Computed values

crystal; space group; system; method; remark; result; measured
LiZn3Sc2S6; P3m1; -; r²SCAN+rVV10; -; V/N 18.6 Å³/atom; -
trigonal K2LiNaNb4O8; P3m1, No. 156; -; HSE06; -; "calculated smallest valence-to-conduction band separation at the same k-point 2.33 eV; calculated Eg^SOC 2.18 eV"; -
NaLaMgWO6; C2/m; holes; r²SCAN+SOC; -; "thermoelectric power (TEP) at 900 K with doping of 1e+18 per cubic centimetre 853 μV/K; thermoelectric power (TEP) at 900 K with doping of 1e+19 per cubic centimetre 654 μV/K; thermoelectric power (TEP) at 900 K with doping of 1e+20 per cubic centimetre 456 μV/K; thermoelectric power (TEP) at 900 K with doping of 1e+21 per cubic centimetre 261 μV/K"; -
monoclinic CH6N4O4; P21/c, No. 14; at 4 GPa; PBEsol+D3; -; V/N 7.2 Å³/atom; CH6N4O4 (P21/c) at ambient pressure: volume = 9.09 Å³/atom (296 K, diffraction)
Rb2PtAuO4; Amm2; -; r²SCAN; -; "average partial charge on rubidium by Bader partitioning 0.87 e; average partial charge on platinum by Bader partitioning 1.03 e; average partial charge on gold by Bader partitioning 1.09 e; average partial charge on oxygen by Bader partitioning -0.97 e"; -
tetragonal As3CsMg4; P4/mmm, No. 123; -; vdW-DF3-opt1; -; formation enthalpy -0.73 eV per atom; -
tetragonal Ga6MgSn; P4/mmm, No. 123; -; r²SCAN; -; "absorptive part of the interband relative permittivity at 0.5 eV 238; absorptive part of the interband relative permittivity at 0.75 eV 122; absorptive part of the interband relative permittivity at 1 eV 93; absorptive part of the interband relative permittivity at 1.25 eV 70; absorptive part of the interband relative permittivity at 1.5 eV 45; absorptive part of the interband relative permittivity at 2 eV 23"; -
Na3Cr3SnS8; R-3m; -; HSE06; -; "calculated smallest valence-to-conduction band separation at the same k-point 2.08 eV; calculated Eg^SOC 2.08 eV"; -
C7H8N4S; P21; -; r²SCAN+D3(BJ); -; bulk modulus B 12 GPa; -
WSeS; P-6m2; interstitial S, in the growth that favours it most; r²SCAN+rVV10 with HSE06 band edges; further charges may be stable; "energy of formation for net charge 0 with the electron chemical potential at the VBM 3.69 eV; energy of formation for net charge -1 with the electron chemical potential at the VBM 5.44 eV; energy of formation for net charge -2 with the electron chemical potential at the VBM 6.56 eV"; -
hexagonal CoS3Ti2; P6322, No. 182; -; PBEsol; "not the ground state; doubtful: the cell and its end members may not have kept one structure"; formation energy referenced to the P63/mmc phases of TiS and CoS 107.8 meV/atom; -
tetragonal Ag4La5Pt; P4/mmm, No. 123; -; r²SCAN; -; "C11 83.1 GPa; C12 47.0 GPa; C13 49.6 GPa; C33 78.0 GPa; C44 13.9 GPa; C66 19.4 GPa"; -
Na6AsPS8; Pm; -2% uniaxial strain along [001]; PBE0; -; calculated Eg 4.19 eV; -
rhombohedral GaMgRh2Sc4; R-3m, No. 166; -; r²SCAN; -; worst-axis resistivity scaling figure of merit ρ0 × λ 21.0 ×10⁻¹⁶ Ω m²; -
monoclinic CaHfO8P2; C2/m, No. 12; -; HSE06; -; calculated Eg 6.22 eV; -
LuGa(BO3)2; R-3; (10-14) surface; r²SCAN; -; surface formation energy 0.91 J/m²; -